Calculated properties

According to r2SCAN meta-GGA, orthorhombic SrLaAu (Cmcm) has an energy above hull of 96 meV/atom, a cohesive energy of 3.57 eV/atom, a states at Fermi level of 0.93 per eV per atom, an unenhanced Sommerfeld coefficient of 6.60 mJ/(mol K²), a density of 7.34 g/cm³ and a formation energy with spin-orbit coupling of -0.519 eV/atom. At the DFT (PBEsol) level, cubic CdO (Fm-3m) shows a mean linear thermal expansion coefficient at 300 K of 12.71 10⁻⁶/K, a mean Grüneisen parameter at 300 K of 1.939, a heat capacity at constant pressure at 300 K of 45.84 J/(mol K) and an entropy at 298.15 K of 57.74 J/(mol K). Measurements on it find a linear thermal expansion coefficient of 14 10⁻⁶/K (300 K, handbook value), a heat capacity of 43.4 J/(mol K) (298.15 K, evaluated compilation) and a standard entropy of 54.8 J/(mol K) (monteponite, 298.15 K). According to r2SCAN meta-GGA, LaB5O9 (P21/c) has a vibrational entropy (50 K) of 9 J/(mol K), a vibrational entropy (100 K) of 40 J/(mol K), a vibrational entropy (200 K) of 110 J/(mol K), a vibrational entropy (298 K) of 177 J/(mol K), a vibrational entropy (600 K) of 350 J/(mol K) and a vibrational entropy (1000 K) of 514 J/(mol K). According to r2SCAN meta-GGA, tetragonal Ti2IrZn (P4/mmm) has an energy above hull of 57 meV/atom, a cohesive energy of 5.07 eV/atom, a states at Fermi level of 0.73 per eV per atom, an unenhanced Sommerfeld coefficient of 6.88 mJ/(mol K²), a density of 9.78 g/cm³ and a formation energy with spin-orbit coupling of -0.583 eV/atom. At the r2SCAN meta-GGA level, tetragonal La2Pd4SbAs3 (P-4m2) shows an energy above hull of 47 meV/atom, a cohesive energy of 4.51 eV/atom, a states at Fermi level of 0.45 per eV per atom, an unenhanced Sommerfeld coefficient of 10.6 mJ/(mol K²), a density of 8.49 g/cm³ and a formation energy with spin-orbit coupling of -0.962 eV/atom. At the PBEsol, harmonic, at constant volume level, cubic Sc3Ga5O12 (Ia-3d) shows a harmonic heat capacity at 298 K by PBEsol of 380 J/(mol K). At the r2SCAN meta-GGA level, tetragonal MgBeSe2 (I-42d) shows a vibrational entropy (50 K) of 10.0 J/(mol K), a vibrational entropy (100 K) of 33.2 J/(mol K), a vibrational entropy (200 K) of 75.6 J/(mol K), a vibrational entropy (298 K) of 108.0 J/(mol K), a vibrational entropy (600 K) of 172.4 J/(mol K) and a vibrational entropy (1000 K) of 222.4 J/(mol K). At the r2SCAN meta-GGA level, orthorhombic Ti12ZnSn3 (Pmmm) shows an energy above hull of 22 meV/atom, a cohesive energy of 4.49 eV/atom, a states at Fermi level of 0.80 per eV per atom, an unenhanced Sommerfeld coefficient of 30.2 mJ/(mol K²), a density of 5.87 g/cm³ and a formation energy with spin-orbit coupling of -0.270 eV/atom. At the r2SCAN meta-GGA level, orthorhombic YMn2C2 (Fddd) shows an energy above hull of 69 meV/atom, a cohesive energy of 5.39 eV/atom, a states at Fermi level of 0.40 per eV per atom, an unenhanced Sommerfeld coefficient of 4.75 mJ/(mol K²) and a density of 6.21 g/cm³. At the PBEsol+DMFT level, hexagonal Ta4VN5 (P-6m2) shows an electronic heat capacity coefficient γ of 1.29 mJ/(mol K²). According to r2SCAN meta-GGA, V3MoCr2 (P4/mmm) has an energy above hull of 44 meV/atom, a cohesive energy of 4.45 eV/atom, a states at Fermi level of 0.84 per eV per atom, an unenhanced Sommerfeld coefficient of 11.94 mJ/(mol K²) and a density of 7.35 g/cm³. At the r2SCAN meta-GGA level, PtAl with tin occupying 1 out of 12 aluminum sites shows a volume change on forming from the elements of -7.71 %, a heat of formation of -1.04 eV/atom and an energy above competing phases of 0.035 eV/atom. According to PBEsol+DMFT, Zr3Ti3Ge2As (P-62m) (-1% biaxial strain in the (0001) plane) has an electronic heat capacity coefficient γ of 7.641 mJ/(mol K²). At the r2SCAN meta-GGA level, Cu2Si (C2/m) shows an energy above hull of 117 meV/atom, a cohesive energy of 4.10 eV/atom, a states at Fermi level of 0.27 per eV per atom, an unenhanced Sommerfeld coefficient of 1.89 mJ/(mol K²) and a density of 7.04 g/cm³. According to r2SCAN meta-GGA, orthorhombic CaNiAl2 (Cmcm) has an energy above hull of 0.0 meV/atom, a cohesive energy of 3.98 eV/atom, a states at Fermi level of 0.45 per eV per atom, an unenhanced Sommerfeld coefficient of 4.28 mJ/(mol K²) and a density of 3.40 g/cm³. At the r2SCAN meta-GGA level, SrRuVO6 (P3) shows a vibrational entropy (50 K) of 14.4 J/(mol K), a vibrational entropy (100 K) of 47.7 J/(mol K), a vibrational entropy (200 K) of 118.8 J/(mol K), a vibrational entropy (298 K) of 179.1 J/(mol K), a vibrational entropy (600 K) of 313.2 J/(mol K) and a vibrational entropy (1000 K) of 422.1 J/(mol K). According to r2SCAN meta-GGA, hexagonal MgTi4AlN2 (P-6m2) has an energy above hull of 41 meV/atom, a cohesive energy of 5.35 eV/atom, a states at Fermi level of 0.50 per eV per atom, an unenhanced Sommerfeld coefficient of 9.36 mJ/(mol K²) and a density of 4.08 g/cm³. At the r2SCAN meta-GGA level, hexagonal Sc5Sn3 (P63/mcm) shows an energy above hull of 0.0 meV/atom, a cohesive energy of 4.49 eV/atom, a states at Fermi level of 0.62 per eV per atom, an unenhanced Sommerfeld coefficient of 11.76 mJ/(mol K²), a density of 5.15 g/cm³ and a formation energy with spin-orbit coupling of -0.754 eV/atom. At the r2SCAN+U level, monoclinic YbV2O6 (C2/m) shows a states at Fermi level of 0.42 per eV per atom, an unenhanced Sommerfeld coefficient of 8.91 mJ/(mol K²) and a density of 5.77 g/cm³. At the r2SCAN meta-GGA level, tetragonal Ag6Si (P4/mmm) shows an energy above hull of 120 meV/atom, a cohesive energy of 3.01 eV/atom, a states at Fermi level of 0.29 per eV per atom, an unenhanced Sommerfeld coefficient of 4.69 mJ/(mol K²) and a density of 9.04 g/cm³. According to PBEsol+DMFT at 600 K with a fixed double counting, rhombohedral Y2Ti3Ni (R-3m) (double counting: fixed, bands: pbesol, kelvin: 600) has a magnetic ions' share of the states at the poorer edge of the gap by DMFT, taken as 0 if there is no gap or a wide band sets it of 0.00 % and an electronic heat capacity coefficient by DMFT of 36 mJ/(mol K²). According to PBEsol with spin–orbit coupling, orthorhombic Np (Pnma) has a superconducting gap of 0.019 meV, a London penetration depth of 110 nm, a coherence length of 910 nm, a Sommerfeld coefficient with phonon enhancement of 7.4 mJ/(K² mol of formula units), a states of both spins at Fermi level of 2.30 per eV per atom and a plasma energy of 2.0 eV. Experimentally, it has a Sommerfeld coefficient of 12.4 mJ/(mol K²). According to r2SCAN, harmonic, at constant volume, γ-Nb4N3 (I4/mmm) has a harmonic heat capacity at 298 K by r2SCAN of 138.6 J/(mol K). According to r2SCAN+rVV10, CaBi5 (Cmmm) has an energy above hull of 105 meV/atom, a cohesive energy of 2.71 eV/atom, a states at Fermi level of 0.44 per eV per atom, an unenhanced Sommerfeld coefficient of 6.18 mJ/(mol K²), a density of 9.74 g/cm³ and a formation energy with spin-orbit coupling of -0.224 eV/atom.